Within PBEsol ΔSCF, scaled to measurement, Gd3NCl6 (#2) is found to have a lowest Ce³⁺ 4f–5d absorption energy of 3.18 eV and a photon energy of Ce(III) 5d-4f luminescence of 2.82 eV.